{"compound": "W₄Co₁₁Al₅", "space_group": "I4/m, tetragonal", "method": "r2SCAN", "ρ [g/cc]": 10.21, "ΔE vs. competing phases [meV per atom]": 52, "atomization energy per atom [eV atom⁻¹]": 5.31, "DOS at EF [per eV per atom]": 0.23}
{"compound": "D022 niobium trialuminide", "method": "r2SCAN", "DOS within ~0.4 eV of EF [states/eV per atom]": 0.127}
{"compound": "Zr₂CN", "space_group": "P4/mmm, tetragonal", "system": "neutral missing Zr atom (next to 4 C and 2 N), 32 atoms per supercell, pure elements as reference", "method": "PBE", "remark": "doubtful: it includes the strain energy of another functional's geometry", "E_f [eV]": 6.42}
{"compound": "3R-CuRhO₂", "system": "ε_biax = +1.6% in the (0001) plane", "experiment": "unstrained CuRhO2 (R-3m): volume = 11.71 Å³/atom (diffraction)", "method": "MACE-MPA-0+D3(BJ) (machine-learned potential)", "average volume per atom [Å3/atom]": 12.1}
{"compound": "Pd₂CuCd", "space_group": "Fm-3m, cubic", "method": "r2SCAN", "ΔE vs. competing phases [meV per atom]": 8, "DOS at EF [per eV per atom]": 0.19}
{"compound": "MgPt2Si", "space_group": "P21", "method": "r2SCAN", "computed Eg [eV]": 0.00}
{"compound": "TiMoC2", "space_group": "R-3m", "method": "PBE", "ρ [g/cc]": 6.82, "ΔE vs. competing phases [meV per atom]": 41, "atomization energy per atom [eV atom⁻¹]": 7.27, "DOS at EF [per eV per atom]": 0.33}
{"compound": "berndtite (tin(IV) sulfide)", "space_group": "P-3m1, trigonal", "experiment": "bulk modulus = 29 GPa (berndtite, single crystal, isothermal, linear P-V fit to 5 GPa, static compression)", "method": "PBE+D3(BJ)", "B0 [GPa]": 37}
{"compound": "Li₂CaGeSe₄", "space_group": "I-4, tetragonal", "method": "HSEsol", "formation energy [eV atom⁻¹]": -1.13}
{"compound": "Ra₃BaAs₂", "space_group": "P-3m1, trigonal", "method": "r2SCAN", "ρ [g/cc]": 4.64, "atomization energy per atom [eV atom⁻¹]": 3.02}
{"compound": "TiTaSi₂", "space_group": "P4/mmm, tetragonal", "method": "MACE-MPA-0 (machine-learned potential)", "Voigt–Reuss–Hill shear modulus [GPa]": 76.77, "VRH-averaged elastic modulus E [GPa]": 191.7, "C11 [GPa]": 226.4, "C12 [GPa]": 145.5, "C13 [GPa]": 9.66, "C33 [GPa]": 360.3}
{"compound": "UTeO₆(110) slab", "space_group": "Cmcm, orthorhombic", "method": "r2SCAN+rVV10", "semilocal electron affinity χ = E_vac − EC [eV]": 4.32, "semilocal ionisation potential IP = E_vac − EV [eV]": 6.22}
{"compound": "LiPN2", "space_group": "Pna21", "system": "(110) surface", "method": "r2SCAN", "remark": "may be polar", "surface formation energy [J/m2]": 2.31}
{"compound": "SrMg₂Sb₂", "space_group": "P-3m1, trigonal", "experiment": "volume = 29.96 Å³/atom (diffraction)", "method": "PBEsol", "average volume per atom [Å3/atom]": 29.7}
{"compound": "delafossite CuFeO2", "space_group": "R-3m", "experiment": "saturation moment per atom = 1.25 μB (delafossite, rhombohedral, powder, in a saturating field, 8 K, pulsed-field magnetization)", "method": "r2SCAN+U", "magnetisation μ0M [T]": 0.00, "energy gain of the FM state over the most stable alternative spin configuration [meV per magnetic atom]": -10}
{"compound": "K₂ThSe₃", "space_group": "C2/m, monoclinic", "method": "r2SCAN", "ρ [g/cc]": 4.66, "atomization energy per atom [eV atom⁻¹]": 4.41}